Calculated properties

Formula; Space group; System; expt.; Theory; Remark; Result
Rb6ICl5; C2/m, #12; -; -; r2SCAN+rVV10; -; "I-site V_zz -0.75 ×10²¹ V/m²; (V_xx − V_yy)/V_zz at the I site 0.11; I quadrupolar coupling constant C_Q (absolute value) 12.4 MHz; maximum iodine nuclear quadrupole resonance (NQR) frequency 3.72 MHz"
MoAlCa2O6(001) surface; P2_1/c, #14; top layer half a plane of Ca2O2, then 2 O, from the bulk band edges; -; r2SCAN+U; -; surface ionization potential (IP) 3.08 eV
TaCrP4; Cm; -; -; r2SCAN; -; compression modulus 133 GPa
TlRu2P4O14; P-1, #2; -; -; r2SCAN; -; "average QTAIM charge of Tl 0.87 e; average QTAIM charge of Ru 1.89 e; average QTAIM charge of P 3.88 e; average QTAIM charge of O -1.44 e"
Pt2EuLa; Amm2, #38; -; -; r2SCAN; -; "average QTAIM charge of La 1.53 e; average QTAIM charge of Eu 1.33 e; average QTAIM charge of Pt -1.43 e"
Ba(OH)2·H2O; Pmc2_1, #26; -; -; r2SCAN; signs depend on the cell's orientation; "d32 (SHG) 0.76 pm/V; d33 (SHG) 0.36 pm/V; d31 (SHG) 0.27 pm/V"
Pd2Y3Ge4; C2/m, #12; -; -; r2SCAN; -; "Y 4d projected DOS at the Fermi level (states/eV per Y atom) 0.57; Pd 4d projected DOS at the Fermi level (states/eV per Pd atom) 0.24; Ge 4s projected DOS at the Fermi level (states/eV per Ge atom) 0.022; Ge 4p projected DOS at the Fermi level (states/eV per Ge atom) 0.37"
Ti2Mn2IrPtAl2; P-4m2; -; -; r2SCAN; -; "Ti 3d projected DOS at the Fermi level (states/eV per Ti atom) 0.41; Mn 3d projected DOS at the Fermi level (states/eV per Mn atom) 0.72; Ir 5d projected DOS at the Fermi level (states/eV per Ir atom) 0.16; Pt 5d projected DOS at the Fermi level (states/eV per Pt atom) 0.11; Al 3p projected DOS at the Fermi level (states/eV per Al atom) 0.090"
ordered CoSb0.5As0.5; Pmmn, #59; -; -; r2SCAN; -; "average QTAIM charge of Co 0.02 e; average QTAIM charge of Sb 0.21 e; average QTAIM charge of As -0.25 e"
C16H12N8O2; P-1; -; -; HSE06+D3; -; atomic volume 9.8 A^3/atom
TiIn2O5; Pnma, #62; In self-interstitial (In_{i}), optimal growth conditions for forming the defect; -; r2SCAN with HSE06 band edges; further charges may be stable; formation energy E_f of the defect with charge +3 for a Fermi level at the top of the valence band -5.76 eV
Na2SrP2S6·8H2O; C2/c, #15; -; -; r2SCAN+rVV10; -; "average QTAIM charge of Na 0.89 e; average QTAIM charge of Sr 1.70 e; average QTAIM charge of H 0.59 e; average QTAIM charge of P 1.38 e; average QTAIM charge of O -1.26 e; average QTAIM charge of S -0.94 e"
AuAg2Y2Ca; I4mm, #107; -; -; MACE-MPA-0 (machine-learned potential); -; compression modulus 51 GPa
Y5RhAu4; P4/mmm; -; -; r2SCAN; -; atomic volume 22.4 A^3/atom
Au7Cu2; P-31m; -; -; EAM (force field); -; "C44 30.46 GPa; Poisson's ratio (Voigt–Reuss–Hill average) 0.402; v_L (polycrystal) 3.450 km s⁻¹; v_t (polycrystal) 1.395 km s⁻¹; Debye characteristic temperature from elastic data 186.8 K"
WTi3C4(10-14) surface; R-3m, #166; -; -; r2SCAN; -; surface energy per unit area 2.51 J m-2
Au5Sb; C2/m, #12; -; -; r2SCAN; -; "avg. Bader vol. (Au) 18.8 Å3; avg. Bader vol. (Sb) 19.1 Å3"
Au2BaO4; I4_1/a, #88; F-for-O substitution (F_{O}); -; r2SCAN with HSE06 band edges; further charges may be stable; "zero-phonon line for hole capture in charge state 0 1.76 eV; Franck-Condon shift d_FC for capture of a hole by a center of charge 0 0.72 eV; avg. phonon energy (h⁺ capture at q = 0) 37 meV; Huang–Rhys factor S (lower bound, hole capture, q = 0) 19.5; classical activation energy for non-radiative capture of a hole by the defect with charge 0 0.37 eV; peak emission energy E_em for hole capture at charge 0 (if radiative) 1.04 eV"
Bi2Sn3; Immm, #71; -; -; r2SCAN+rVV10; -; crystallographic density D_x 8.72 g/cm³
Gd3Si2S8Br; C2/c, #15; -; -; r2SCAN; -; net spin moment 0.00 μB/atom
GeBiTe3; P-31m, #162; freestanding sheet, 2 ML; -; r2SCAN+D3(BJ)-ATM; -; cleavage energy 0.24 J m-2
RbGd(SeO4)2; C2/m; -; -; HSE06; -; calculated band gap 6.09 eV
Ta2ZrC; Cmmm, #65; -; -; r2SCAN+rVV10; -; "shear modulus G 59 GPa; Young's modulus 161 GPa"
Ta2Ti4C5; C2/m, #12; -; -; r2SCAN; -; "avg. Bader vol. (Ti) 9.1 Å3; avg. Bader vol. (Ta) 13.3 Å3; avg. Bader vol. (C) 12.6 Å3"
Al3Zr5Hf; P6_3/mcm, #193; -; -; r2SCAN; -; "unscreened free-electron (Drude) plasma energy 3.60 eV; lowest principal unscreened plasma frequency 3.18 eV; energy of the lowest-lying plasmon 15.55 eV; solar-weighted absorptance of an optically thick sample 46 %; visible light transmittance of a 10 nm film 22 %; width of the hyperbolic region 0.00 eV"
ScGa3N4; Cm; at 300 K; -; r2SCAN; -; "third-order force as a percentage of the second-order force for classical thermal displacements 15; four-phonon scattering as a percentage of all scattering of heat-carrying phonons 3; percentage of κ_lat carried by phonon coherences 0.00"
dittmarite-type KMgPO4·H2O(100) surface; -; top layer O, then H; -; r2SCAN; -; out-of-plane displacement of outer oxygen atoms (positive away from the slab centre) -0.16 Å
Ga5As2PS3; Pmm2; -; -; r2SCAN; signs depend on the cell's orientation; "linear electro-optic coefficient r51 -2.19 pm/V; linear electro-optic coefficient r23 1.99 pm/V; linear electro-optic coefficient r13 -1.92 pm/V; linear electro-optic coefficient r42 1.91 pm/V; linear electro-optic coefficient r33 -0.26 pm/V"
K4GeP4S12; C2/c, #15; -; volume = 25.91 Å³/atom (293 K, diffraction); revPBE; it relaxed far from the starting structure; atomic volume 34.5 A^3/atom
phosphophyllite (Zn2Fe(PO4)2·4H2O); -; -; -; r2SCAN+U; -; "elastic stiffness C11 88.5 GPa; elastic stiffness C12 37.0 GPa; elastic stiffness C13 36.8 GPa; elastic stiffness C22 101 GPa; elastic stiffness C23 42.3 GPa; elastic stiffness C33 94.3 GPa"
Rh2OsTa; P4/mmm, #123; -; -; MACE-MPA-0 (machine-learned potential); without LO-TO splitting; top zone-centre optical mode 196 cm^-1
K4NaCuO2Se; P4/mmm; -; -; r2SCAN+rVV10; -; E_form -1.23 eV per atom